DFT results

| formula | symmetry | case | theory | result | experiment |
|---|---|---|---|---|---|
| FeGe4La2 | Amm2 | (010) surface plane, film 8.7 angstroms in thickness | PBEsol+DMFT | electronic specific-heat coefficient γ 23.520 mJ/(mol K²) | - |
| La3Mg3PtAu2 | P-62m | - | r2SCAN meta-GGA | energy above the convex hull 15 meV atom⁻¹; energy of cohesion 4.05 eV per atom; density of states at the Fermi level 0.82 per eV per atom; unenhanced Sommerfeld coefficient γ 17.37 mJ/(mol K²); calculated density 8.01 g/cm3; DFT+SOC formation energy -0.789 eV per atom | - |
| GaN | Cmc21 | - | DFT (PBEsol) | α_V/3 (300 K) 3.739 ppm/K; heat-capacity-weighted average of the mode Grüneisen parameters at 300 K 0.814; heat capacity at constant pressure (300 K) 35.64 J/(mol K); 298.15 K entropy 33.00 J/(mol K) | GaN (P63mc): standard entropy = 36.4 J/(mol K) (at 298 K, by low-temperature heat-capacity calorimetry); GaN (hexagonal, P63mc): linear thermal expansion coefficient = 5.59 10⁻⁶/K; GaN (wurtzite, P63mc): heat capacity = 35.3 J/(mol K) (300 K) |
| As3LaSi | Pbca | - | r2SCAN meta-GGA | energy above the convex hull 48 meV atom⁻¹; energy of cohesion 4.20 eV per atom; density of states at the Fermi level 0.25 per eV per atom; unenhanced Sommerfeld coefficient γ 3.00 mJ/(mol K²); calculated density 5.46 g/cm3 | - |
| AgNiSe2 | P63/mmc | - | r2SCAN meta-GGA | energy above the convex hull 59 meV atom⁻¹; energy of cohesion 3.36 eV per atom; density of states at the Fermi level 0.44 per eV per atom; unenhanced Sommerfeld coefficient γ 4.20 mJ/(mol K²); calculated density 6.50 g/cm3 | - |
| Sc5MgRh6 | Immm | - | r2SCAN meta-GGA | energy above the convex hull 0.0 meV atom⁻¹; energy of cohesion 5.55 eV per atom; density of states at the Fermi level 0.26 per eV per atom; unenhanced Sommerfeld coefficient γ 7.3 mJ/(mol K²); calculated density 7.40 g/cm3 | - |
| Al3Ga4La2Pd | P-4m2 | - | r2SCAN meta-GGA | energy above the convex hull 106 meV atom⁻¹; energy of cohesion 4.05 eV per atom; density of states at the Fermi level 0.34 per eV per atom; unenhanced Sommerfeld coefficient γ 7.9 mJ/(mol K²); calculated density 6.14 g/cm3 | - |
| Mn4PtRh3 | R-3m | - | r2SCAN meta-GGA | energy above the convex hull 0.0 meV atom⁻¹; energy of cohesion 4.88 eV per atom; density of states at the Fermi level 0.31 per eV per atom; unenhanced Sommerfeld coefficient γ 5.76 mJ/(mol K²); calculated density 10.52 g/cm3; DFT+SOC formation energy -0.510 eV per atom | - |
| C15 Fe2Zr | Fd-3m | - | r2SCAN meta-GGA | energy above the convex hull 0.0 meV atom⁻¹; energy of cohesion 5.21 eV per atom; density of states at the Fermi level 0.60 per eV per atom; unenhanced Sommerfeld coefficient γ 4.26 mJ/(mol K²); calculated density 7.53 g/cm3 | density = 7.69 g/cm³ |
| epsilon-Au3In | - | - | r2SCAN meta-GGA | energy above the convex hull 1 meV atom⁻¹; energy of cohesion 3.31 eV per atom; density of states at the Fermi level 0.31 per eV per atom; unenhanced Sommerfeld coefficient γ 2.92 mJ/(mol K²); calculated density 15.92 g/cm3; DFT+SOC formation energy -0.138 eV per atom | - |
| Al2CoFe | Fm-3m | at a pressure of 10 GPa | DFT (PBEsol) | lowest zone-centre optic mode frequency (negative when imaginary) 265.1 cm^-1; α_V/3 (300 K) 7.037 ppm/K; heat-capacity-weighted average of the mode Grüneisen parameters at 300 K 1.525; heat capacity at constant pressure (300 K) 86.12 J/(mol K); 298.15 K entropy 79.28 J/(mol K) | - |
| Sr4Fe3InO12 | Im-3m | - | r²SCAN+U | energy above the convex hull 39 meV atom⁻¹; density of states at the Fermi level 0.09 per eV per atom; unenhanced Sommerfeld coefficient γ 4.2 mJ/(mol K²); calculated density 5.73 g/cm3 | - |